Calculated properties

We ran HSE06 hybrid DFT on cubic MoMgSrBaO6 (F-43m, No. 216) and found that its computed lowest direct bandgap is 3.50 eV and its computed Eg (with SOC) is 3.42 eV.
When rhombohedral NpLi8Se6 (R-3, No. 148) is calculated with HSE06 hybrid DFT, the computed lowest direct bandgap is 2.61 eV.
We ran HSE06 hybrid DFT on orthorhombic VRb2S3 (Cmcm, No. 63) and found that its computed lowest direct bandgap is 1.96 eV.
We ran r²SCAN+rVV10 on 1T-SnS2 and found that its computed lowest direct bandgap is 2.20 eV. Experimentally, SnS2 (P-3m1) has a smallest direct gap of 2.88 eV (CdI2 type, single crystal, forbidden direct transitions, optical absorption).
When monoclinic ordered Na0.5Li0.5ScHf2S6 (C2/m, No. 12) is calculated with r²SCANh, the computed lowest direct bandgap is 2.80 eV, the computed Eg (with SOC) is 2.23 eV, the theoretical density is 4.44 g/cc and the E_compound − E_competing phases is 1 meV atom⁻¹.
We ran HSE06 hybrid DFT on rhombohedral NiRb3Cs3F8 (R-3m, No. 166) and found that its computed lowest direct bandgap is 4.83 eV.
We ran HSE06 hybrid DFT on K6EuI8 (Fm-3m) and found that its computed lowest direct bandgap is 3.62 eV and its computed Eg (with SOC) is 3.29 eV.
When rhombohedral USc2NaO6 (R3, No. 146) is calculated with HSE06 hybrid DFT, the computed lowest direct bandgap is 3.86 eV.
We ran r²SCAN+rVV10 on tetragonal LiFrS (P4/nmm, No. 129) and found that its computed lowest direct bandgap is 2.89 eV, its computed Eg (with SOC) is 2.81 eV and its computed minimum direct band gap with spin-orbit coupling is 2.81 eV.
When PbCu2O2 (C2/c) is calculated with HSE06 hybrid DFT, the computed lowest direct bandgap is 1.72 eV, the computed Eg (with SOC) is 1.47 eV and the computed minimum direct band gap with spin-orbit coupling is 1.62 eV. When it is measured, the band gap is 1.7 eV (powder, optical measurement).
We ran HSE06 hybrid DFT on LaCdSbO (P4/nmm) and found that its computed lowest direct bandgap is 1.45 eV and its computed Eg (with SOC) is 1.04 eV.
When cubic GaLiK2F6 (Fm-3m, No. 225) is calculated with HSE06 hybrid DFT, the computed lowest direct bandgap is 9.03 eV and the computed Eg (with SOC) is 9.02 eV.
When monoclinic WVCa2O6 (C2/m, No. 12) is calculated with HSE06 hybrid DFT, the computed lowest direct bandgap is 1.43 eV and the computed Eg (with SOC) is 1.11 eV.
When orthorhombic CoNa2O3 (Cmc21, No. 36) is calculated with r²SCAN+U, the computed lowest direct bandgap is 1.68 eV.
We ran HSE06 hybrid DFT on cubic LiEu2CN2I3 (Fd-3m, No. 227) and found that its computed lowest direct bandgap is 3.28 eV and its computed Eg (with SOC) is 2.98 eV.
We ran r²SCAN+U on h-MnYbO3 and found that its computed lowest direct bandgap is 0.84 eV and its computed Eg (with SOC) is 0.53 eV. Measurements on MnYbO3 (P63cm) find an optical gap of 1.35 eV (powder, absorption edge).
We ran r²SCAN+rVV10 on monoclinic CeSrBr6 (C2/c, No. 15) and found that its computed lowest direct bandgap is 1.40 eV.
We ran HSE06 hybrid DFT on tetragonal BeAg2GeTe4 (I-4, No. 82) and found that its computed lowest direct bandgap is 1.20 eV.
When CsKCa2Sb2 (P4mm) is calculated with HSE06 hybrid DFT, the computed lowest direct bandgap is 2.14 eV, the computed Eg (with SOC) is 2.04 eV and the computed minimum direct band gap with spin-orbit coupling is 2.08 eV.
When monoclinic ordered Mg1.5Zn1.5As2 (Cm, No. 8) is calculated with HSE06 hybrid DFT, the computed lowest direct bandgap is 1.01 eV and the computed Eg (with SOC) is 0.95 eV.
We ran HSE06 hybrid DFT on trigonal InRaIO6 (P312, No. 149) and found that its computed lowest direct bandgap is 3.97 eV, its computed Eg (with SOC) is 3.85 eV and its computed minimum direct band gap with spin-orbit coupling is 3.92 eV.
We ran HSE06 hybrid DFT on monoclinic Ir3CaBa4O12 (C2/m, No. 12) and found that its computed lowest direct bandgap is 0.57 eV.
We ran r²SCAN+rVV10 on triclinic C32H16Cl2GeN8 (P-1, No. 2) and found that its computed lowest direct bandgap is 1.10 eV.
We ran HSE06 hybrid DFT on monoclinic C17H17ClN2O2 (Pc, No. 7) and found that its computed lowest direct bandgap is 3.08 eV and its computed Eg (with SOC) is 3.05 eV.